Computed values

orthorhombic Ho1 Pt1 Si1 in Pnma, no. 62 | r2SCAN | absorption cross section per unit volume of a small sphere in water from 400 to 700 nm: 17 μm²/μm³ | absorption cross section per unit volume of a small sphere in water from 700 to 1350 nm: 7.8 μm²/μm³
Rb2MnI6 in Fm-3m | r²SCAN+U+rVV10 | spectral position of the reflectivity minimum: 700 nm | reflectance at the dip minimum: 3 %
gamma-aluminium oxide hydroxide in Cmc2₁, no. 36 | HSE06 | electronic dielectric constant: 2.71 | refractive index: 1.65 | birefringence Δn: 0.025 | sub-bandgap reflectance: 0.060 | electronic polarizability α_e: 2.74 Å³ per formula unit; vs measured: refractive index = 1.646 (at 589 nm, least principal value, optical mineralogy); AlO(OH) (diaspore, Pnma): size of the birefringence = 0.048 (at 589 nm, gamma minus alpha)
monoclinic Ca3 Cu1 Si3 in C2/m, no. 12 | r2SCAN | average Bader volume of Ca: 14.3 Å³ | average Bader volume of Cu: 18.8 Å³ | average Bader volume of Si: 29.3 Å³
orthorhombic Mn1 O5 Pb1 V1 in Pbam, no. 55 | r2SCAN | theoretical band gap: 0.97 eV
rhombohedral As1 Ba1 I1 Sr1 in R3m, no. 160, under biaxial strain of -1.6% in the (112̄0) plane | HSE06 | theoretical E_g^dir: 2.028 eV | strain energy: 3.344 meV atom⁻¹ | mean in-plane stress (negative in compression): -0.876 GPa
hexagonal Au1 Ni3 in P6₃/mmc, no. 194 | r²SCAN+rVV10 | electronic density of states near the Fermi level (within about 0.2 eV): 1.171 states/eV per atom | electron spin polarization in an energy window around E_F: -73.49 % | maximum local spin moment: 0.710 Bohr magnetons
TiPdAuZn in F-43m | r2SCAN | plasma frequency: 4.81 eV | root mean square (RMS) electron velocity on the Fermi surface: 4.32 ×10⁵ m/s | ρ·λ: 9.75 ×10⁻¹⁶ Ω m²
monoclinic Nb1 O4 V1 (110) surface in C2/m, no. 12, film 7.3 angstroms in thickness | PBEsol+DMFT | largest lasting magnetic moment of any d shell in the paramagnetic regime: 1.941 Bohr magnetons | maximum short-time (τ = 0) d-shell moment: 2.143 Bohr magnetons
Zr4AgAuC2 in Amm2 | r2SCAN | product of resistivity and electron mean free path along the least favourable axis: 24.6 ×10⁻¹⁶ Ω m²
lithium strontium hexafluoroaluminate (LiSAF) | r²SCAN with spin–orbit coupling | r2SCAN-calculated gap including spin-orbit effects: 8.35 eV; vs measured: optical gap = 10.4 eV (optical absorption edge)
rhombohedral Nd1 S2 Tl1 in R3̄m, no. 166, holes | HSE06 | maximum S²σ/τ at 300 K: 2.5 ×10¹⁰ W/(m K² s) | maximum S²σ/τ at 600 K: 6.9 ×10¹⁰ W/(m K² s) | maximum S²σ/τ at 900 K: 15 ×10¹⁰ W/(m K² s)